Computed values

When BBeZr (space group I41md) is calculated with r2SCAN, the mean atomic volume is 11.7 Å³/atom. When Pa2S5V (space group C2/c) is calculated with r2SCAN, the incompressibility is 84 GPa. When a nanosheet of GaSbSe2Te (space group R3m) (2L) is calculated with PBE+D3(BJ), the cleavage energy Ecl is 0.49 J/m^2. We ran HSE06 on BaBr2Cl4 (space group C2/m) and found that its calculated Eg is 2.71 eV. We ran HSE06 on O4Sm2Sr (space group Pnma) (remark: 4f levels left out) and found that its calculated Eg is 5.00 eV. When the (001) surface of ReW2 (space group Fmmm) (19.9-Å-thick slab) is calculated with PBEsol, the average nearest-neighbour interatomic distance is 2.672 angstrom, the film thickness (nucleus to nucleus) is 17.55 angstrom and the separation of the closest pair of atoms is 2.631 angstrom. We ran r2SCAN on CaBe2N2 (space group P-3m1) and found that its mean atomic volume is 9.1 Å³/atom. In the lab, CaBe2N2 (I4/mcm) shows a volume of 10.64 Å³/atom (diffraction). When Mg5Co2O7 (space group C2/m) (double counting: following, kelvin: 600) is calculated with PBEsol+DMFT at 600 K, the magnetic-ion PDOS normalized to the total DOS at the poorer DMFT gap edge (0 when the gap is absent or determined by a wide band) is 89 %. When BaCdPt (space group P4/nmm) is calculated with r2SCAN, the E_hull (compound itself excluded from the hull) is 44 meV atom⁻¹. We ran r2SCAN on ZnS (space group P63/mmc) and found that its mean atomic volume is 16.4 Å³/atom. As measured, ZnS (10-layer polytype, P63mc) has a volume of 19.76 Å³/atom (diffraction). We ran r2SCAN+rVV10 on cubic AlSb and found that its ρ_calc is 4.23 g/cm3, its E_hull (compound itself excluded from the hull) is -238 meV atom⁻¹ and its atomisation energy per atom is 3.51 eV/atom. In experiments on it, the density is 4.26 g/cm³ (300 K) and the cohesive energy is 160 kcal/mol (ZnS type, atomization enthalpy at 298 K, thermochemical cycle). We ran r2SCAN on Ba3Ge20In3 (space group Pm-3n) and found that its mean atomic volume is 25.2 Å³/atom. When CsP2PdTl (space group Cmcm) is calculated with r2SCAN+rVV10, the magnetization M is 0.00 Bohr magnetons per atom. We ran PBE on Co8Ga3Mn4Si (space group R-3m) and found that its cell length a is 4.024 angstrom and its lattice parameter c is 39.45 angstrom. When rock salt NTi is calculated with r2SCAN+D3(BJ)-ATM, the calculated Eg is 0.00 eV. As measured, it has a band gap of 0 eV (rock-salt (B1), a metal, no gap). We ran PET-OMAD-S (machine-learned potential) on BaGaGeH (space group P3m1) and found that its mean atomic volume is 20.6 Å³/atom. We ran r2SCAN on Zr4CN3 (space group P4/mmm) and found that its ρ_calc is 7.06 g/cm3, its E_hull (compound itself excluded from the hull) is 14 meV atom⁻¹, its atomisation energy per atom is 7.32 eV/atom and its N(EF) is 0.30 per eV per atom. When Al2AsP (space group P-4m2) (under biaxial strain of +1.5% in the (001) plane) is calculated with PBEsol on HSE06 bands+SOC, the average μh in the strain plane at 300 K is 176.3 cm² V⁻¹ s⁻¹. When As2Sr2Zn (space group I4/mmm) is calculated with r2SCAN, the direction-averaged hole mass mh (harmonic mean) is 0.389 m0. When tI32-BaGe3 is calculated with r2SCAN, the mean atomic volume is 24.6 Å³/atom. When BeSeTeZn (space group P3m1) (under biaxial strain of -0.5% in the (0001) plane) is calculated with PBEsol, the (0001) out-of-plane strain is 0.232 %. We ran vdW-DF3-opt2 on Hg2P2Se6 (space group C2/m) and found that its ρ_calc is 6.12 g/cm3 and its E_hull (compound itself excluded from the hull) is 18 meV atom⁻¹. In the lab, Hg2P2Se6 (monoclinic, C2/c) shows a density of 6.05 g/cm³ (directly measured, not X-ray). We ran optB86b-vdW on GeH2La2S2TeY2 (space group R3m) and found that its ρ_calc is 5.62 g/cm3 and its N(EF) is 0.05 per eV per atom. We ran PBE on Al4CMn4 (space group I4/mmm) and found that its magnetization M is 0.77 Bohr magnetons per atom. When Li2PPt (space group R-3m) is calculated with r2SCAN, the line resistivity at 8 nm linewidth and 300 K (square cross-section, r2SCAN) is 19.9 μΩ·cm. We ran PET-OMat-S (machine-learned potential) on GaN2Sc (space group P3m1) (under biaxial strain of -1.5% in the (0001) plane) and found that its mean atomic volume is 13.0 Å³/atom. When LuZnSn (space group F-43m) (on the lattice of LuAuSn) is calculated with PBEsol, the DOS near EF (about ±0.2 eV) is 0.593 states/eV per atom and the ⟨vF⟩ is 6.108 10⁵ m/s. We ran PBEsol on AlN4Sc2Y (space group Cmmm) and found that its incompressibility is 205 GPa. When Ni3Si (space group Pm-3m) (+1.6% uniaxial strain parallel to [111]) is calculated with PET-MAD-S 1.6 (machine-learned potential) (remark: without LO-TO splitting), the highest phonon wavenumber at q = 0 (without LO–TO splitting) is 327 1/cm. When Bi2Cu3K3 (space group R-3m) is calculated with r2SCAN+rVV10, the ρ_calc is 5.33 g/cm3, the E_hull (compound itself excluded from the hull) is 155 meV atom⁻¹ and the atomisation energy per atom is 2.68 eV/atom. We ran GW (G₀W₀@r2SCAN) on PtO2 (space group Pnma) and found that its calculated Eg is 1.96 eV. When PtO2 (P-3m1) is measured, the band gap is 1.3 eV (film, optical). When NNaO2W (space group P212121) is calculated with r2SCAN+rVV10, the ρ_calc is 7.30 g/cm3, the E_hull (compound itself excluded from the hull) is 56 meV atom⁻¹ and the atomisation energy per atom is 5.75 eV/atom.